Simulation summary

## yttrium copper selenide (YCu2Se3) (C2/m)
r2SCAN results
unscreened plasma energy of free electrons: 2.03 eV
least unscreened plasma energy over polarisations: 1.34 eV
lowest plasmon: 16.32 eV
sunlight absorbed by an opaque piece: 72 %
daylight through a 10 nm film: 72 %
width of hyperbolic range: 0.00 eV

## In3GaSe3S, neutral Se-on-S antisite in a sheet, 32-atom cell
PBEsol results
remark: doubtful
ionization energy: 6.05 eV

## CsBa2Bi2O7 (I4mm)
r2SCAN results
plasma frequency along a: 2.94 eV
plasma frequency along b: 2.94 eV
plasma frequency along c: 0.04 eV

## BaHgSe2 (Pmc21), interstitial H
DD-RSH-CAM results
transition level above valence band (+1/-1): 1.50 eV
transition level below conduction band (+1/-1): 0.40 eV

## CuAl2AsSe2 (I-4m2)
r2SCAN results
rms displacement at 298 K (Se, c): 0.091 Å
rms displacement at 298 K (Se, perpendicular to c): 0.094 Å

## CrPt3 intermetallic (P63/mmc)
WC results
net moment: 0.59 μB/atom
measured: CrPt3 (Pm-3m): net moment 0.63 μB/atom (from the magnetisation, on an annealed alloy)

## y-yttrium disilicate
HSE06 (on a learned potential's structures, which DFT didn't relax again where its forces were small, with any size correction from that potential's own relaxations, and in HSE06's lattice) results
migration barrier for interstitial H along the easiest path, by HSE06: 0.984 eV

## TaTi5Hf5CoCa4O28 (P1)
HSE06 results
calculated band gap: 3.62 eV

## cobalt sulfarsenide (CoAsS) (Pmn21)
r2SCAN results
rms displacement at 298 K (S, a): 0.062 Å
rms displacement at 298 K (S, b): 0.059 Å
rms displacement at 298 K (S, c): 0.058 Å

## orthorhombic calcium zirconate, Fe_Zr
r2SCAN with HSE06 band edges results
zero phonon line (electron capture at charge 0): 3.68 eV
relaxation energy (electron capture at charge 0): 1.17 eV
mean phonon energy (electron capture at charge 0): 74 meV
lower bound on the Huang Rhys factor (electron capture at charge 0): 15.7
classical barrier to nonradiative capture (electron capture at charge 0): 1.36 eV
emission peak if radiative (electron capture at charge 0): 2.52 eV

## La2Pd9Al16 intermetallic (Immm)
r2SCAN results
states at the Fermi level: 0.26 per eV per atom

## TlGdPo2 (R-3m)
r2SCAN+rVV10 results
largest spin moment within a sphere: 7.06 μB

## barium yttrium zinc oxide (BaY2ZnO5) (Pnma), at 600 K
r2SCAN results
cubic forces at classical thermal displacements percent of harmonic: 21
four phonon percent of heat carrying phonons scattering: 15
tunnelling percent of conductivity: 40

## Cd2Ba5Sb5F (Cmcm)
r2SCAN+rVV10 results
volume: 33.9 Å³/atom
measured: volume 33.53 Å³/atom (120 K, diffraction)

## BaNiGa2 (Cmcm)
r2SCAN results
elastic constant (C11): 124 GPa
elastic constant (C12): 35.9 GPa
elastic constant (C13): 46.1 GPa
elastic constant (C22): 78.4 GPa
elastic constant (C23): 36.9 GPa
elastic constant (C33): 103 GPa

## MnFe8Rh3 intermetallic (Pmmm), (113) surface plane
r2SCAN results
surface energy: 2.31 J/m2

## LaNdH2I4 (P-6m2)
r2SCAN+rVV10 shifted to the HSE06 gap results
remark: 4f levels left out
onset of direct absorption at 1 per μm: 4.05 eV
calculated onset above band gap: 0.28 eV
onset of direct absorption at 10 per μm: 4.29 eV
direct absorption at 589 nm: 0.00 per μm
efficiency of an ideal solar cell 0.5 μm thick by direct absorption: 0.1 %

## Sr2RuH6 (Fm-3m), +3% biaxial strain in the (001) plane, other dimensions held
r2SCAN+D3(BJ)-ATM results
lowest optical phonon at the zone centre (negative if imaginary): 124.1 cm⁻¹
mean electronic relative permittivity: 3.935
long-wavelength refractive index (mean over directions): 1.984
birefringence (extraordinary less ordinary index): -0.008

## Ru2PtNiBa2Ge4 (P-4m2), +2.25% biaxial strain in the (001) plane
PET-MAD-S 1.6 (machine-learned potential) results
volume: 21.7 Å³/atom

## Hf5Rh4Cu (P4/mmm)
PBEsol results
volume: 16.8 Å³/atom

## ReO3/ZnO(000-1) interface
r2SCAN results
interface energy: 0.86 J/m²

## CsScTe2O8 (P-3m1)
PBEsol results
volume: 20.3 Å³/atom

## MgCdZnO3 (P63mc)
PET-OMAD-S (machine-learned potential) results
shear modulus (Hill average): 33.10 GPa
Young's modulus (Hill average): 90.67 GPa
elastic constant C11: 153.8 GPa
elastic constant C12: 89.76 GPa
elastic constant C13: 92.26 GPa
elastic constant C33: 194.4 GPa

## LiAg2PdBr6 (P1)
r2SCAN+rVV10 results
net moment: 0.00 μB/atom

## Mo3SeCl7 (Cm)
HSE06 results
calculated least direct gap: 2.20 eV

## CdZnS2 (R3m)
PBEsol results
hole mass (harmonic mean over directions): 0.335 m_e

## scandium manganese silicide (ScMn6Si6) (P6/mmm)
r2SCAN results
field gradient Vzz (Sc): -0.62 ×10²¹ V/m²
field gradient's asymmetry (Sc): 0.00
quadrupole coupling size (Sc): 3.29 MHz
highest NQR line (Sc): 0.706 MHz
field gradient Vzz (Mn): -6.14 ×10²¹ V/m²
field gradient's asymmetry (Mn): 0.66

## Cd3O2S (Cc), O_i
r2SCAN with HSE06 band edges results
transition level above valence band (+2/+1): 0.16 eV
transition level below conduction band (+2/+1): 0.98 eV
transition level above valence band (+1/0): 0.67 eV
transition level below conduction band (+1/0): 0.47 eV

## Cs2BeGeO4 (Fddd)
r2SCAN results
calculated least direct gap: 4.58 eV

## Mg2Ag5Ga4 intermetallic (Immm)
r2SCAN results
absorption of a small sphere in water (400 to 700 nm): 13 μm²/μm³
absorption of a small sphere in water (700 to 1350 nm): 3.5 μm²/μm³

## lithium superoxide (LiO2) (P21/c)
r2SCAN results
states at the Fermi level: 0.083 per eV per atom

## alpha-zirconium, hafnium dissolved at low concentration
r2SCAN results
remark: it replaces Zr
heat of solution from its element: 0.00 eV
heat of solution at saturation: 0.09 eV
change of volume: -1.2 Å³ per solute atom
strongest binding with a neighbouring vacancy: -0.04 eV